First-principles data

ordered Ba₀.₂Sr₀.₈S [Immm, No. 71] by HSE -> calculated minimum direct band gap 3.47 eV, calculated Eg^SOC 3.29 eV
Hf₇Li₈N₁₂ [C2/m, No. 12] by HSE -> calculated minimum direct band gap 2.68 eV, calculated Eg^SOC 2.14 eV
TbMoO4F [P21/c] by HSE (remark: 4f levels left out) -> calculated minimum direct band gap 5.40 eV
tetragonal silver indium selenide by HSE -> calculated minimum direct band gap 0.93 eV, calculated Eg^SOC 0.87 eV; vs measured: band gap 1.24 eV (chalcopyrite, 300 K), band gap 1.2 eV
C15H14CuIN6O2 [P-1] by HSE -> calculated minimum direct band gap 2.61 eV, calculated Eg^SOC 2.53 eV, calculated minimum vertical band gap in the presence of SOC 2.54 eV
Be₄B₆O₁₃ [I4̄3m, No. 217] by r2SCANh -> calculated minimum direct band gap 8.33 eV, volumetric mass density 3.05 g/cm^3, formation energy ΔEcp relative to the most competing phases 51 meV per atom
sodium tetrafluoroaurate (NaAuF₄) [I4/mcm, No. 140] by PBE0 -> calculated minimum direct band gap 5.24 eV, volumetric mass density 5.70 g/cm^3, formation energy ΔEcp relative to the most competing phases -85 meV per atom; vs measured: density 5.88 g/cm³ (KBrF4 type, powder, X-ray density)
SnGe₂O₄ [P4₂/mbc, No. 135] by HSE -> calculated minimum direct band gap 2.68 eV, calculated Eg^SOC 2.63 eV, calculated minimum vertical band gap in the presence of SOC 2.67 eV
Cu₄Li₂S₃ [C2/m, No. 12] by r²SCAN -> calculated minimum direct band gap 0.31 eV
bismuth sulfate (Bi₂(SO₄)₃) [C2/c, No. 15] by HSE -> calculated minimum direct band gap 6.05 eV, volumetric mass density 4.58 g/cm^3, formation energy ΔEcp relative to the most competing phases -43 meV per atom; vs measured: Bi2(SO4)3 (phase not stated): density 5.08 g/cm³
NpRbSe₂ [R3̄m, No. 166] by HSE -> calculated minimum direct band gap 1.67 eV
CdBaS₂ [Pnma, No. 62] by HSE -> calculated minimum direct band gap 2.64 eV, calculated Eg^SOC 2.64 eV
Pd₂SI₂ [I4₁/amd, No. 141] by HSE -> calculated minimum direct band gap 2.00 eV, calculated Eg^SOC 1.57 eV, calculated minimum vertical band gap in the presence of SOC 1.96 eV
Mg₂Ba₂Sb₃ [C2/m, No. 12] by HSE -> calculated minimum direct band gap 0.78 eV, calculated Eg^SOC 0.69 eV, calculated minimum vertical band gap in the presence of SOC 0.74 eV
GaScO₃ [Pnma, No. 62] by HSE -> calculated minimum direct band gap 6.22 eV
CuCeSrSeS₂ [Cmcm, No. 63] by r²SCAN -> calculated minimum direct band gap 0.68 eV
C₁₂H₁₀ClFN₂O₂ [P1̄, No. 2] by HSE -> calculated minimum direct band gap 3.92 eV, calculated Eg^SOC 3.84 eV
lithium metagermanate (Li₂GeO₃) [Cmc2₁, No. 36] by r2SCANh -> calculated minimum direct band gap 5.57 eV; vs measured: optical gap 6.0 eV
RhKGeO₄ [Imma, No. 74] by HSE -> calculated minimum direct band gap 3.23 eV, calculated Eg^SOC 3.15 eV
TaMg₂Cu₃O₆ [C2/m, No. 12] by HSE -> calculated minimum direct band gap 3.06 eV
Sc₂Ba₂O₅ [Ima2, No. 46] by HSE -> calculated minimum direct band gap 4.21 eV
MnCoRb₂Cl₆ [R3̄m, No. 166] by HSE -> calculated minimum direct band gap 4.13 eV
IrLa₂Rb₂O₇ [R3̄c, No. 167] by r²SCAN -> calculated minimum direct band gap 1.08 eV, calculated Eg^SOC 0.91 eV
C14H14F6N2O6S2 [P-1] by r2SCAN+rVV10 -> calculated minimum direct band gap 2.97 eV
LuCa₂SbO₆ [R3̄, No. 148] by HSE -> calculated minimum direct band gap 5.85 eV, calculated Eg^SOC 5.58 eV, calculated minimum vertical band gap in the presence of SOC 5.84 eV
Nb₄SrO₁₁ [P6₃22, No. 182] by HSE -> calculated minimum direct band gap 4.33 eV, calculated Eg^SOC 4.15 eV
Er3ScS6 [P21/m] by HSE (remark: 4f levels left out) -> calculated minimum direct band gap 1.82 eV
KFe2I8 [C2/m] by HSE -> calculated minimum direct band gap 1.30 eV, calculated Eg^SOC 1.10 eV
Ga₃AsTe₂Se [Cm, No. 8] by HSE -> calculated minimum direct band gap 1.38 eV, calculated Eg^SOC 1.27 eV
scheelite-type barium molybdate by HSE -> calculated minimum direct band gap 5.58 eV, calculated Eg^SOC 5.57 eV; vs measured: optical gap 4.5 eV (scheelite, powder, ball-milled 5 h at 500 rpm, crystallite size 24 nm, UV-Vis absorption), optical gap 4.43 eV (at an unstated temperature, by optical absorption, on a single crystal)
AgCo(SeO3)2 [Pna21] by HSE -> calculated minimum direct band gap 2.87 eV, calculated Eg^SOC 2.86 eV
MnMg₂AsO₆ [P1, No. 1] by r2SCAN+U -> calculated minimum direct band gap 1.45 eV